First-principles data

compound  space group  case  theory  remark  result  measured
SrCa5Sb4  C2/m  -  r2SCAN+rVV10  -  ratio of bulk modulus to shear modulus 2.04; longitudinal speed of sound 3.71 km s⁻¹; shear sound velocity 2.02 km s⁻¹; average sound velocity 2.25 km s⁻¹; Debye temperature 206 K; minimum lattice thermal conductivity κ_min 0.41 W/m·K  -
Sn4ZnPbS2Te4  Cm  -  r2SCAN  -  lowest zone-centre optic mode frequency (negative when imaginary) 30.77 cm-1  -
non-crystalline Al2O3  -  substitutional S on the O site (S_O), site-to-site average  HSE06  this method missed its lab check; a learned potential made the glass; often inside a band  ε_vert(+1→+2) − E_VBM -0.66 eV; E_CBM − ε_vert(+1→+2) 6.07 eV; ε_vert(0→+1) − E_VBM -0.04 eV; E_CBM − ε_vert(0→+1) 5.50 eV  -
Al6P5Sb  C2  -  BEEF-vdW  -  theoretical VBM–CBM gap 1.34 eV  -
SnZrY  P4/nmm  -  r2SCAN  -  yttrium electric field gradient (V_zz) -4.21 ×10²¹ V/m²; quadrupole asymmetry parameter for yttrium 0.00; zirconium electric field gradient (V_zz) -0.29 ×10²¹ V/m²; quadrupole asymmetry parameter for zirconium 0.00; magnitude of e²qQ/h at the Zr site 1.23 MHz; maximum zirconium nuclear quadrupole resonance (NQR) frequency 0.369 MHz  -
CaMg30NiO32  P4/mmm  -  r2SCAN+U  -  band gap pressure coefficient 4.2 meV/GPa; theoretical ∂E_g/∂(ln V) -0.70 eV; hydrostatic bulk modulus 165 GPa  -
Sr2CuF6  Cmce  -  r2SCAN+U+rVV10  -  V/N 14.7 Å³/atom  volume 14.88 Å³/atom (diffraction)
Hf4Se  I-42d  -  r2SCAN  -  average Hf Bader charge 0.42 e; average Se Bader charge -1.67 e  -
MgAg2SiSe3S  Cm  n-type carriers  r2SCAN+SOC  -  S at carrier concentration 1e+18 cm⁻³ and T = 600 K -376 uV/K; S at carrier concentration 1e+19 cm⁻³ and T = 600 K -189 uV/K; S at carrier concentration 1e+20 cm⁻³ and T = 600 K -61 uV/K  -
C14H20CoN8O8  P-1  -  r2SCAN+rVV10  -  enthalpy of formation -0.35 eV atom⁻¹  -
PaCrSiO6  P-31c  -  r2SCAN+U shifted to the HSE06 gap  -  absorption threshold for vertical transitions at α = 1 μm⁻¹ 4.03 eV; theoretical offset of the absorption onset above the band gap 0.15 eV; absorption threshold for vertical transitions at α = 10 μm⁻¹ 4.77 eV; absorption coefficient at 589 nm from direct transitions 0.00 per μm; ideal solar cell efficiency for a 0.5 μm thick absorber with direct absorption only 0.0 %  -
AuI  Cmme  -  HSE06+D3(BJ)  -  theoretical direct gap E_g,dir 2.652 eV  -
Ba3Sr2Si2N6  C2/c  -  r2SCAN+SOC  -  intrinsic Seebeck coefficient at 900 K with DOS scattering -899 uV/K  -
MgSr2BN3  P4/mmm  -  RPA@r2SCAN  -  enthalpy of formation -0.88 eV atom⁻¹  -
Nb6Cr5Al  Immm  -  r2SCAN  metallic, and in good metals electrons carry most of the heat  longitudinal speed of sound 5.54 km s⁻¹; shear sound velocity 2.78 km s⁻¹; average sound velocity 3.12 km s⁻¹; Debye temperature 376 K; minimum lattice thermal conductivity κ_min 1.0 W/m·K  -
SnAlSe  R-3m  -  HSE06+SOC  -  ratio of electrical conductivity to relaxation time at room temperature without doping 37 ×10¹⁸ per Ω m s; ratio of electrical conductivity to relaxation time at 600 K without doping 48 ×10¹⁸ per Ω m s; ratio of electrical conductivity to relaxation time at 900 K without doping 57 ×10¹⁸ per Ω m s  -
Ni3Ti-type Pd3Zr  -  -  r2SCAN  -  ħω_p 2.9 eV; v_F,rms 0.51 ×10⁶ m/s; total DOS at the Fermi level (both spins) 0.20 per eV per atom; electron–phonon mass-enhancement parameter λ 0.12; λ_tr 0.12; median phonon energy weighted by α_tr²F(ω)/ω 18 meV  -
Al3Se4  P-3m1  -  r2SCAN+rVV10, from the optical spectrum  -  plasma frequency of the Drude term 3.33 eV  -
Ru3Ti5  P4/mmm  -  PET-OMat-S (machine-learned potential)  -  elastic modulus C44 73.29 GPa; Poisson's ratio (Hill) 0.287; polycrystalline longitudinal sound velocity 6.128 km s⁻¹; polycrystalline transverse sound velocity 3.347 km s⁻¹; elastic Debye temperature θ_D 449.3 K  -
LaRu4Sb12  Im-3  dilute Cu solute  r2SCAN  it replaces Ru  heat of solution ΔH_sol at the solubility limit -0.38 eV; solute-induced volume change 1.7 Å³ per solute atom  -
dicobalt boride  I4/mcm  -  RPBE  -  enthalpy of formation -0.22 eV atom⁻¹  -
RuNbSb half-Heusler  -  -  r2SCAN  -  crystal density 8.97 g cm⁻³; energy relative to the most stable decomposition products -215 meV per atom; E_coh per atom 5.62 eV atom⁻¹  -
Hf2Se3  Cc  -  r2SCAN  -  D(E_F) 0.44 per eV per atom  -
Ba3Te2S  P-3m1  -  r2SCAN+rVV10  -  E above hull 28 meV per atom; E_coh per atom 4.66 eV atom⁻¹; crystal density 4.92 g cm⁻³; formation energy per atom including spin-orbit coupling -2.194 eV atom⁻¹  -
MgZn3S4  I-42m  at 300 K  r2SCAN  -  median mean free path (MFP) of heat-conducting phonons 310 nm; median group velocity of heat-carrying phonons 2.9 km s⁻¹; median heat-carrier lifetime 100 ps  -
Y8GeP3Te3  R-3m  -  r2SCAN+rVV10  -  unscreened free-electron (Drude) plasma energy 2.88 eV; lowest unscreened intraband plasma energy over electric-field directions 2.03 eV; ħω of the lowest plasmon 15.70 eV; total solar absorptance of an opaque surface 63 %; daylight transmittance of a 10 nm film 53 %; spectral width of the hyperbolic regime 0.00 eV  -
Sr3BaSb2O  I4mm  -  HSE06  -  theoretical VBM–CBM gap 1.34 eV  -
Zn3NiMg  P1  -  r2SCAN  -  Ni 3d orbital occupancy per atom 9.1; nickel 3d band centre (filled states only, Fermi level at zero) -1.64 eV; Zn 3d orbital occupancy per atom 10; zinc 3d band centre (filled states only, Fermi level at zero) -7.71 eV  -
VCs2F6  Cmcm  -  r2SCAN+U  -  C44 11.5 GPa; C55 10.5 GPa; C66 16.5 GPa  -
Ni9CoFeMn  P4mm  -  PET-OMat-S (machine-learned potential)  without LO-TO splitting  highest optical phonon frequency at Γ 283 cm-1  -
freboldite (cobalt(II) selenide)  -  -  r2SCAN  -  crystal density 7.32 g cm⁻³  density 7.65 g/cm³ (hexagonal, 298 K)
tin(IV) sulfide  P21/c  -  r2SCAN+D3(BJ)  -  harmonic mean of the directional hole effective masses 0.644 m_0  -